Calculated properties

HSE06 hybrid DFT gives rhombohedral LaScO₃ in R3̄c, No. 167 a calculated direct band gap of 5.81 eV and a calculated SOC-corrected band gap of 5.81 eV. Experiment gives LaScO3 (Pnma) a band gap of 6.0 eV (onset of optical conductivity).
HSE06 hybrid DFT predicts that monoclinic K₃DyBi₂Se₆ in C2/m, No. 12 (remark: 4f levels left out) has a calculated direct band gap of 2.57 eV.
HSE06 hybrid DFT predicts that Na2Cu(SO4)2·6H2O in P21/c has a calculated direct band gap of 4.72 eV.
HSE06 hybrid DFT predicts that C5H3ClCuN2O2 in Pc has a calculated direct band gap of 3.51 eV.
r2SCAN+rVV10 gives triclinic C₇H₅ClN₄ in P1̄, No. 2 a calculated direct band gap of 3.27 eV.
HSE06 hybrid DFT predicts that rozenite (FeSO₄·4H₂O) has a calculated direct band gap of 4.36 eV.
GW (G0W0@r2SCAN) gives NdNbO4 in C2/c (remark: 4f levels left out) a calculated direct band gap of 5.89 eV, a QP weight at the VBM of 0.76 and a QP weight at the CBM of 0.81.
HSE06 hybrid DFT gives CuAuF6 in R-3 a calculated direct band gap of 1.45 eV and a calculated SOC-corrected band gap of 1.21 eV.